DFT results

At the r2SCAN+U level, mercury titanate in R-3, no. 148 shows a calculated band gap E_g of 2.01 eV. At the HSE06 level, Be5Mg6O24Si6Zn in P1, no. 1 shows a calculated band gap E_g of 6.55 eV. According to r2SCAN+rVV10, Sr6SbP3 in P21/m has an energy above the convex hull of 2 meV per atom, an E_coh per atom of 3.78 eV atom⁻¹, a density of 3.62 g/cc and an E_form (SOC) of -1.272 eV atom⁻¹. At the r2SCAN level, LaNiAl3 in Pnma shows a bulk modulus K of 83 GPa. According to r2SCAN, GeIrSe in P21, no. 4 (600 K) has a cubic anharmonic force as a percentage of the harmonic force at classical thermal displacements of 18, a four-phonon percentage of the total scattering rate of heat-carrying phonons of 4 and a percentage contribution of tunneling to thermal conductivity of 1. According to r2SCAN, Cu2Ge3O8 in C2/m, no. 12 has an electron DOS effective mass of 21 m_e, a CB effective density of states at 300 K of 2.5e+21 cm^-3, an energy offset of the next same-spin conduction band of 0.14 eV, a hole mass of 5.5 m_e, a valence-band density-of-states effective mass of 9.7 m_e and an effective density of states in the valence band at 300 K of 7.6e+20 cm^-3. According to PBEsol, ordered ZrAl0.5In0.5 in I4/mmm, no. 139 has a θ_D from the mean sound velocity of 341.8 K. At the r2SCAN+D3 level, glassy S-Ge-Sb (25 at.% Ge and 23 at.% Sb, balance S) (remark: a learned potential made the glass) shows a formation energy E_f of -0.183 eV atom⁻¹. At the HSE06 level, AmLa3O14Zr4 in R-3m, no. 166 shows a calculated E_g (direct) of 3.53 eV. At the r2SCAN+rVV10 level, glassy Si33.2B8.3O18.2N40.4 (remark: a learned potential made the glass) shows a mean Born effective charge (BEC) on boron atoms of 2.12 e, a mean Born effective charge (BEC) on nitrogen atoms of -2.26 e, a mean Born effective charge (BEC) on oxygen atoms of -1.88 e and a mean Born effective charge (BEC) on silicon atoms of 3.27 e. Experimentally, Au2CaGe2 (I4/mmm) has a volume of 20.08 Å³/atom (diffraction). According to r2SCAN, Au2CaGe2 in I4/mmm, no. 139 has an average volume per atom of 20.4 A^3/atom. At the r2SCAN+rVV10 and r2SCAN level, CdZnSe2 in R3m shows a dominant Raman mode frequency of 150 cm⁻¹, an area percentage of the strongest Raman peak of 70, a Raman efficiency dS/dΩ of the most intense line of 200 ×10⁻⁹ per cm per sr, a differential Raman cross section per unit volume summed over all lines of 290 ×10⁻⁹ per cm per sr and an average ion-clamped dielectric constant of 6.54. At the r2SCAN+rVV10 level, BiSe2SiY4 in P2/m, no. 10 shows a Si-site V_zz of 0.37 ×10²¹ V/m², a Si-site field-gradient asymmetry parameter of 0.37, a Bi-site V_zz of 3.80 ×10²¹ V/m², a Bi-site field-gradient asymmetry parameter of 0.44, a magnitude of the Bi quadrupole coupling constant of 38.7 MHz and a highest zero-field quadrupole resonance frequency of the Bi nuclei of 6.36 MHz. At the r2SCAN+rVV10 level, C15H16ClCuN3O2 in P-1, no. 2 shows an energy above the convex hull of 223 meV per atom, an E_coh per atom of 4.85 eV atom⁻¹ and a density of 1.71 g/cc. According to vdW-DF-C09, GeTi3 in Pm-3m, no. 221 has a mean density of states in a window of roughly ±0.2 eV centred on E_F of 1.290 states/eV per atom and a Fermi-surface average of v_F of 2.379 10⁵ m/s. According to PET-OMat-S+D3(BJ) (machine-learned potential), Bi3SbS3Te3 in Pm (remark: without LO-TO splitting) has an ω_max(Γ) of 232 cm⁻¹.